Simulation summary

formula & space group & case & functional & result & lab value \\
\hline
WRe2Al & P63/mmc & - & r²SCAN & total magnetic moment per atom 0.00 μB/atom & - \\
vanadium carbide VC$_2$ & P6/mmm & fixed VB$_2$ cell & GGA-PBE & lowest zone-centre optic mode frequency (negative when imaginary) -497.3 cm-1 & - \\
rock-salt KI & - & pressure: 2 GPa & GGA-PBEsol & unit cell dimension a 6.736 Å; D$_{calc}$ 3.607 g cm⁻³; mean nearest-neighbour distance 3.368 Å; d$_{min}$(K–first shell) 3.368 Å; longest K bond length in the first coordination shell 3.368 Å; volumetric change -11.45 % & KI (B1, Fm-3m) at ambient pressure: density = 3.13 g/cm³; KI (Fm-3m) at ambient pressure: a = 7.06 Å \\
lithium vanadium sulfide LiVS$_2$ & R$\bar{3}$m & - & r²SCAN & highest magnetic moment on any atom 1.66 μB; magnetic polarization J 0.00 T & - \\
silver indium sulfide AgInS$_2$ & R$\bar{3}$m & - & r²SCAN & cell volume per atom 20.0 Å3/atom & volume = 19.76 Å³/atom (diffraction) \\
Ba3Sc4O9 & R-3m & - & r²SCAN & D$_{calc}$ 5.31 g cm⁻³; energy above the lowest-energy combination of other phases -14 meV/atom; cohesive energy 6.50 eV/atom & - \\
Ti2O3(CNO)2 & P-1 & - & r²SCAN & high-frequency relative permittivity 4.76 & - \\
Cs2SBr6 & Fm-3m & - & HSE06 & calculated direct band gap 2.46 eV & - \\